First-principles data

| Formula | Symmetry | Case | Functional | Remark | Theoretical band gap Eg [eV] | experimental value |
|---|---|---|---|---|---|---|
| Ag2AlSnS4 | I-4 | - | HSE | - | 0.00 | - |
| Ga2SeS | No. 8 | - | GW (G0W0 from PBEsol) | doubtful: the step to a band edge, which was taken from another method's bands, may not hold here | 2.06 | - |
| Sc2Ni9Ga | No. 123 | - | HSE | - | 0.00 | - |
| Ag5Al | No. 123 | - | r2SCAN+SOC | - | 0.00 | - |
| stannite copper cadmium germanium selenide | No. 121 | - | B3PW91 | - | 1.15 | optical gap 1.2 eV (taken as a direct gap, at 300 K, from a Tauc plot of absorption, on a single crystal) |
| TiCrAlC | P63mc | - | r²SCAN | - | 0.00 | - |
| Na3Cr3MoO8 | No. 12 | - | HSE | - | 1.64 | - |
| KFe8Sc15S32 | No. 166 | - | HSE | - | 0.94 | - |
| Ge2SiSe6 | No. 15 | - | r2SCAN+rVV10 | - | 1.39 | - |
| CsCuScS3 | No. 63 | - | HSE | - | 0.27 | - |
| Fr3FeF6 | Fm-3m | - | sX-LDA | - | 7.14 | - |
| chalcopyrite ZnSnAs2 | I-42d | - | r2SCAN0 | - | 1.59 | band gap 0.67 eV |
| BeTe4SeO10F4 | No. 6 | - | G0W0 with spin-orbit coupling | - | 5.89 | - |
| Ba2RuN2 | No. 139 | - | HSE | - | 0.26 | - |
| marcasite-type osmium diantimonide | - | - | HSE | - | 0.82 | band gap 0.21 eV (powder, 298 K, diffuse reflectance) |
| CdxTi1−xS (x = 0.625) | No. 186 | randomly mixed alloy | HSE | The cell didn't keep the structure that is given, since its atoms moved up to 1.2 Å from their sites, so its values are those of a distorted form | 0.85 | - |
| chalcopyrite CuAlS2 | I-42d | +2% biaxial strain in the (110) plane, other dimensions held | HSE | - | 2.99 | CuAlS2 (I-42d): band gap 3.55 eV (as the free exciton's energy, at 10 or 77 K, by photoluminescence, on a single crystal) |
| MgCo2BiO6 | No. 146 | under an applied pressure of 8 GPa | TM | - | 0.00 | - |
| Hg3VSe2F6 | No. 12 | - | HSE | - | 3.20 | - |
| α-TeO2 | P41212 | - | r2SCAN+rVV10 | - | 3.43 | optical gap 3.75 eV (α) |
| Cs4CdZnPb2 | No. 12 | - | HSE | - | 0.64 | - |
| Ba2UMnS6 | No. 225 | uniaxial strain ε = +1% along [110] | r2SCAN+SOC | - | 0.24 | - |
| ScAlN2 | No. 123 | - | GW (G0W0 from PBE) | - | 1.66 | - |
| Bi2CuMnO6 | No. 5 | - | HSE | - | 2.08 | - |